DFT results

Within PBEsol, rock-salt ScSe (space group Fm-3m) is found to have a bulk modulus of 91 GPa.
HfSiC2 (space group P-4m2, #115) was studied in r2SCAN (remark: without LO-TO splitting), where its highest zone-center phonon equals 772 cm-1.
AgMnF6 (space group P4/m) was studied in r²SCAN+U, where its density equals 3.87 g/cm³, its energy above competing phases equals 67 meV/atom and its states at Fermi level equals 0.12 per eV per atom.
Within r²SCAN+U+rVV10, AgMnRuBr6 (space group P312, #149) is found to have a density of 5.30 g/cm³ and an energy above competing phases of 38 meV/atom.
Within r2SCAN, SrIr2Si2 (space group I4/mmm, #139) is found to have a volume of 18 Å³/atom.
Ca2Be7N6 (space group R3, #146) was studied in r2SCAN, where its formation energy equals -1.2 eV/atom.
Rb2LiDyBr6 (space group Fm-3m) was studied in PBE, where its bulk modulus equals 17 GPa.
Within r²SCAN+rVV10, NaYSe2 (space group R-3m, #166) is found to have a static dielectric constant of 12.
A two-dimensional structure of NiClI (space group R3m, #160) (layer count 1) was studied in rev-vdW-DF2, where its cleavage energy equals 0.3 J/m2.
Sm2CrN3 (space group Immm, #71) (nonmagnetic calculation) was studied in PBE, where its bulk modulus equals 174 GPa.
Within HSE06, LiSrBi (space group P-6m2, #187) is found to have a calculated band gap of 0.6 eV.
Within r2SCAN, AgBaTeF (space group P4/nmm, #129) is found to have a magnetic moment of 0.0 μB/atom.
CeYbN2 (space group R-3m) was studied in r2SCAN, where its magnetic moment equals 0.0 μB/atom.
LaCo3Cu2 (space group P6/mmm) (double counting: fixed, kelvin: 600) was studied in PBEsol+DMFT at 600 K with a fixed double counting, paramagnetic, where its paramagnet's gap by DMFT equals 0.0 eV, its mass enhancement by DMFT equals 2.8, its electronic heat capacity coefficient γ by DMFT, per formula unit equals 112.3 mJ/(mol K²), its paramagnet's largest lasting local moment along one axis by DMFT equals 0.9 μB and its largest instantaneous local moment along one axis by DMFT equals 1.62 μB.
ErIr4B4 (space group P42/nmc, #137) was studied in PBE (remark: 4f moments left out), where its magnetic moment equals 0.0 μB/atom.
glaserite-type rubidium lutetium double phosphate was studied in r2SCAN, where its formation energy equals -2.8 eV/atom.
AlTh2SiN5 (space group Ima2) was studied in r2SCAN, where its formation energy equals -1.6 eV/atom.
Within r2SCAN, TaMnFe2 (space group Fm-3m, #225) is found to have a largest atomic moment of 3.06 μB, a magnetisation of 1.24 T, a size of the spin polarisation at Fermi level of 50 % and a lead of parallel spins over the best other order of 9.9 meV per magnetic atom.
Li3Br3(ClO2)2 (space group C2) was studied in derived from perturbation theory for the dielectric response (r²SCAN), where its birefringence within the layers equals 0.457.
Li2IrGe (space group F-43m) was studied in r2SCAN, where its density equals 8.94 g/cm³, its cohesive energy equals 4.00 eV/atom and its states at Fermi level equals 0.33 per eV per atom.
Within PBEsol, YScN2 (space group P3m1) is found to have an electron effective mass of 0.69 m_e.
Within r2SCAN, Hf2OsB2 (space group P4/mbm, #127) is found to have a density of 14.80 g/cm³, an energy above competing phases of 61 meV/atom, a cohesive energy of 7.54 eV/atom and a states at Fermi level of 0.20 per eV per atom.
Within PBEsol on HSE06 bands with spin–orbit coupling, zinc-blende aluminium arsenide (space group F-43m, #216) (at 2 GPa) is found to have an electron mobility at 300 K (mean over directions) of 507.2 cm²/(V s) and a hole mobility at 300 K (mean over directions) of 198.4 cm²/(V s). Experiment gives AlAs (F-43m) an electron mobility of 280 cm²/(V s) (300 K, weak doping limit). Experiment gives AlAs (zincblende, F-43m) at ambient pressure a hole mobility of 0.02 m²/(V s) (298 K).
Li7Rh7B4 (space group Cmmm, #65) was studied in PBEsol, where its volume equals 12 Å³/atom.
Within optB88-vdW, a two-dimensional structure of TiSnSe4 (space group Pmn21, #31) (2 layers thick) is found to have a cleavage energy of 0.4 J/m2.
Zr2Pt3AgSb3 (space group Imm2, #44) was studied in r²SCAN+rVV10, averaged at 300 K, where its mean hole mass equals 0.35 mₑ.
Within r2SCAN, diantimony trisulfide (space group Pnma, #62) is found to have an electronic permittivity of 11.08. Experimentally, Sb2S3 (phase not stated) has an electronic permittivity of 7.2 (single crystal, in the basal plane, 90 K, far-infrared reflectivity).
Within r2SCAN, ZrGe2O6 (space group P-31m, #162) is found to have a magnetic moment of 0.0 μB/atom.
Within PBE0@PBE, cubic trilithium antimonide (at 3 GPa) is found to have a calculated band gap of 1.9 eV. Experiment gives Li3Sb (β, Fm-3m) at ambient pressure a band gap of 1.25 eV.
Within r2SCAN, PbSO3 (space group P21/m) is found to have a volume of 15 Å³/atom. As measured, it has a volume of 14.77 Å³/atom (diffraction).
A two-dimensional structure of Bi5SbSeTe8 (space group Cm, #8) (layer count 1) was studied in MACE-MPA-0+D3(BJ) (machine-learned potential), where its cleavage energy equals 0.5 J/m2.
Ti3Nb3HgIn (space group R3, #146) was studied in r2SCAN, where its calculated band gap equals 0.0 eV.